Computed values

[r²SCAN] Ge2O3F2 [P-1], at 600 K: 50% quantile of the κL-weighted phonon frequency distribution for a 100 nm grain size = 105 1/cm, 90% quantile of the κL-weighted phonon frequency distribution for a 100 nm grain size = 314 1/cm
[r2SCAN+rVV10] Zn₂(BO₃)(OH)·H₂O [P1, #1]: distance to the convex hull = 37 meV atom⁻¹, cohesive energy = 4.43 eV/atom, mass per unit volume = 3.05 g/cc
[r²SCAN] Yb₂Ru₃RhSi₄ [P4̄m2, #115]: total magnetic moment per atom = 0.07 Bohr magnetons per atom
[r²SCAN] MnZn₂Al [P4/mmm, #123]: real part of the dielectric function at 633 nm = -3.6, imaginary part of the relative permittivity at 633 nm = 19
[PBEsol] BaInP [Pnma, #62]: bulk modulus K = 43 GPa
[HSE06] Sc₄BBrCl₄(010) [C2/m, #12], 3.6 Å film: calculated smallest direct gap = 0.977 eV
[HSE06] Ga₇OsTa₈F₄₈ [P1, #1]: calculated band-gap energy = 2.85 eV
[HSE06 + spin-orbit coupling] GaSe₂ [P1̄, #2]: undoped Seebeck coefficient at 900 K = -602 μV/K
[r2SCANh] A15 V₃Si [Pm3̄n, #223]: bulk modulus K = 213 GPa; vs expt.: bulk modulus 176 GPa (300 K)
[PET-OMat-S (machine-learned potential)] PbMg₃SSe₃ [Pmm2, #25]: formation energy per atom = -1.04 eV/atom
[r²SCAN] RuAl₆ [Cmcm, #63]: interband imaginary permittivity ε″ at 3 eV = 27, interband imaginary permittivity ε″ at 5 eV = 9.1
[r²SCAN] Y₅Pd₂Al₄ [Pbam, #55]: bare conduction-electron plasma energy Ep = 2.70 eV, minimum Drude plasma frequency over polarization directions = 1.52 eV, lowest plasmon frequency = 13.16 eV, quasi-static Q_LSPR (−ε1/ε2) at 633 nm = 0.03, opaque-surface solar absorptance α_sol = 43 %, fraction of daylight transmitted by a 10-nm-thick film = 24 %